Simulation summary

Task: estimate the HSEsol result for C1b MgAgAs.
Answer: volumetric mass density 5.84 g/cm^3

Q: What does PBE+D3(BJ) give for a 2D sheet of HfSeTe (P3m1, no. 156) (5 layers)?
A: The energy of cleavage is 0.48 J/m^2.

Task: estimate the r2SCAN+rVV10 result for Fr2PoI4Br2 (I4/mmm).
Answer: net spin moment 0.00 μ_B/atom

Q: What does GFN1-xTB (tight binding) give for gray tin (tin) (+1% biaxial strain in the (001) plane, other dimensions held) (remark: without LO-TO splitting)?
A: The maximum zone-center phonon frequency (no LO-TO splitting) is 210 1/cm.
Measurements on Sn (alpha-Sn, diamond structure, Fd-3m) find a highest zone-centre phonon of 197 cm⁻¹ (film, Raman spectroscopy).

Task: estimate the DFT-PBEsol result for GaAlSb$_2$ (P$\bar{4}$m2, no. 115).
Answer: min. optical phonon freq. at Γ (imag. as negative) 56.79 1/cm, mean κ$_{lat}$ (T = 300 K) 32.99 W m-1 K-1, lattice thermal conductivity perpendicular to the c axis at room temperature 33.94 W m-1 K-1, c-axis lattice thermal conductivity at room temperature 31.10 W m-1 K-1 and Tr(κ$_L$)/3 at room temperature with zero isotopic mass variance 33.75 W m-1 K-1

Q: What does Boltzmann equation in PET-MAD, on a structure that the potential relaxed and DFT didn't give for RhAsS (Pca2$_1$, no. 29) (temperature: 300)?
A: The coherence fraction κ$_C$/κ$_L$ at room temperature (MLIP, BTE) is 0.0 %, the 4ph share of the total scattering rate of heat-carrying phonons at room temperature (phonon BTE with an ML potential) is 2 % and the phonon mean free path at which the normalized cumulative κ$_L$ reaches 0.5 (BTE with an MLFF, T = 300 K) is 130.6 nm.

Q: What does r2SCAN+rVV10 give for cesium calcium bromide (Cmcm, no. 63)?
A: The calculated energy band gap is 4.87 eV.

Q: What does DFT-r2SCAN give for K2NaCu3As2 (R3m)?
A: The volume is 22.6 Å^3/atom.

Q: What does DFT-r2SCAN give for SrBeO$_2$ (R$\bar{3}$c, no. 167)?
A: The ΔE$_f$ is -2.97 eV/atom.

Task: estimate the r2SCAN+D4 result for Hg$_3$Al$_2$Cl$_8$ (P$\bar{1}$, no. 2).
Answer: ΔE$_f$ -1.36 eV/atom

Q: What does DFT-HSE06 give for Li$_2$SnN$_2$ (P$\bar{3}$m1, no. 164)?
A: The calculated E$_g$^dir is 3.51 eV.

Q: What does MACE-MPA-0 (machine-learned potential) give for rhombohedral Al4C3 (R-3m) (-1% biaxial strain in the (0001) plane)?
A: The volume is 11.5 Å^3/atom.
In the lab, unstrained Al4C3 (R-3m) shows a volume of 11.42 Å³/atom (diffraction).

Task: estimate the DFT-HSE06 result for magnesium iodate (P2$_1$, no. 4).
Answer: calculated energy band gap 5.14 eV

Task: estimate the DFT-r2SCAN result for lithium hydroxide (P4/nmm, no. 129).
Answer: volumetric mass density 1.51 g/cm^3, energy relative to competing phases -74 meV atom⁻¹ and E$_{coh}$ per atom 3.89 eV/atom
When it is measured, the density is 1.4 g/cm³ and the cohesive energy is 1111.1 kJ/mol (298.15 K, atomisation enthalpy at 298 K).

Task: estimate the PET-OMAD-S (machine-learned potential) result for CaPd$_2$Si$_2$ (I4/mmm, no. 139) (remark: without LO-TO splitting).
Answer: maximum zone-center phonon frequency (no LO-TO splitting) 384 1/cm

Q: What does DFT-r2SCAN give for PbB2O4 (Pbcn)?
A: The net spin moment is 0.00 μ_B/atom.

Q: What does r2SCAN+rVV10 give for bismuth monobromide (C2/m, no. 12)?
A: The volumetric mass density is 6.90 g/cm^3, the energy relative to competing phases is 17 meV atom⁻¹ and the E$_{coh}$ per atom is 2.54 eV/atom.

Task: estimate the DFT-r2SCAN result for Ba$_2$SrWO$_6$ (R$\bar{3}$, no. 148).
Answer: ion-clamped dielectric constant (r²SCAN) 4.12

Q: What does DFT-PBEsol give for Ta$_3$NbRu$_4$Sb$_4$ (P$\bar{4}$3m, no. 215)?
A: The calculated energy band gap is 0.47 eV.

Task: estimate the derived from G₀W₀@r2SCAN result for AgBaLuSe$_3$ (Cmcm, no. 63).
Answer: calculated abs(E$_g$(G0W0) − 2.3 eV) 0.17 eV

Q: What does DFT (LDA) give for zinc-blende CdS (F-43m) (at 2 GPa)?
A: The hole conductivity effective mass (directional harmonic mean) is 0.251 m₀.
Measurements on CdS (wurtzite, zincblende) at ambient pressure find a hole mass of 0.8 m_e (300 K).

Q: What does DFT-r2SCAN give for Mg$_2$Mn$_3$Si$_5$P$_{10}$ (P1, no. 1) (remark: the magnetic order is undecided)?
A: The largest atomic magnetic moment is 3.99 Bohr magnetons, the magnetisation μ$_{0M}$ is 0.14 T and the lowest energy among non-FM spin configurations, referenced to FM is -159 meV per magnetic atom.

Task: estimate the r2SCAN+rVV10, for the best-conducting or the mean polarisation result for BaBi$_3$Po$_6$ (R$\bar{3}$m, no. 166) (remark: above a zero of ε1 at 0.37 eV that is too damped to count).
Answer: energy of the first plasmon for the polarisation of highest conductivity or averaged over polarisations 13.15 eV

Task: estimate the PBE+D3(BJ) result for 2H-silicon carbide (P6$_3$mc, no. 186) (started as wurtzite).
Answer: static ε$_r$ 10.5
As measured, SiC (phase not stated) has a static permittivity of 9.6 (table mostly at 300 K).